Calculated properties

| Formula | Theory | b-axis length [Å] | measured |
|---|---|---|---|
| beta-AgGaO2 | r²SCAN | 7.161 | a = 5.562, b = 7.147, c = 5.469 Å (293 K, diffraction, on the paper's own axes) |